Calculated properties

potassium sodium chromium chloride KNaCrCl<sub>4</sub> in P2<sub>1</sub> by r2SCAN+rVV10 → average volume per atom 24 Å^3/atom
C15 Au<sub>2</sub>Pb by r2SCAN → lattice parameter a 8.051 angstrom, ρ 15.30 g/cm3, average nearest-neighbor distance ⟨d<sub>NN</sub>⟩ 3.010 angstrom, mean separation ⟨d⟩ between lead and its 16 closest neighbors 3.375 angstrom [experiment: a = 7.926 Å (cubic)]
TiMoNi<sub>6</sub> intermetallic in P-6m2 by r2SCAN → average volume per atom 11 Å^3/atom
magnesium beryllium telluride MgBeTe<sub>2</sub> in Pna2<sub>1</sub> by r2SCAN → ρ 4.31 g/cm3, E<sub>hull</sub> (compound itself excluded from the hull) 37 meV/atom, cohesive energy 3.24 eV atom⁻¹
La<sub>2</sub>PI in R-3m by PBEsol with the coupling to phonons → electronic heat capacity coefficient γ<sub>el</sub> 5.35 mJ/(mol K²)
K<sub>4</sub>IF<sub>3</sub> in Pm-3m by PBE (remark: doubtful: the cell and its end members may not have kept one structure) → alloy formation enthalpy from the Fm-3m parent compounds KI and KF 264.1 meV/atom
indium gallium selenide InGaSe<sub>2</sub> in R3m, atomically thin sheet, 2 layers by PET-MAD-S 1.6 (machine-learned potential) (remark: doubtful: it includes the strain energy of another functional's geometry) → cleaving energy 0.1 J/m²
cubic potassium tantalum oxide by PBEsol → ρ 7.004 g/cm3, average nearest-neighbor distance ⟨d<sub>NN</sub>⟩ 2.161 angstrom, lattice parameter a 3.991 angstrom, average Ta-site bond length (6 nearest neighbors) 1.995 angstrom [experiment: density = 7.013 g/cm³ (perovskite type, X-ray cell volume), a = 3.989 Å (cubic perovskite)]
lithium tin fluoride LiSnF<sub>3</sub> in R3m by HSE06+D3 → average volume per atom 13 Å^3/atom
Sr2CrRuO6 in Cmc21, no. 36, transition: Curie by r2SCAN linear response, mean field → T<sub>C</sub>^MFA (linear response) 1054 K
beta-magnesium dihydride in Pa-3, temperature: 300, carriers: holes, doping: 19 by r2SCAN's bands with HSE06's correction to the gap (with spin-orbit coupling) → calculated fundamental gap including spin–orbit effects 3.62 eV
NaScIrH6 in F-43m by PBEsol → average volume per atom 9 Å^3/atom